DFT results

- MnVSiO4 (Imma): r2SCAN+U volume per atom 10.2 Å³ per atom
- half-Heusler MgNaP: HSE06 computed direct gap E_g^dir 2.33 eV
- Cd₂BaSb₂ (P3̄m1): PBE (remark: doubtful) density of states within about 0.2 eV of the Fermi energy 0.043 states/eV per atom
- WNiRbCl₆ (Pmma): r2SCAN+U+rVV10 density 3.50 g cm⁻³
- AlHTe (I2₁2₁2₁): r2SCAN formation energy per atom -0.20 eV per atom
- double perovskite DyBa₂SbO₆: r2SCAN volume per atom 15.0 Å³ per atom; vs experiment: volume 14.98 Å³/atom (diffraction)
- Sc8O11 (P-1): r2SCAN volume per atom 12.5 Å³ per atom
- MgAl2Te4 (R-3m): r2SCAN+rVV10, averaged at 300 K average hole effective mass 1.72 m_0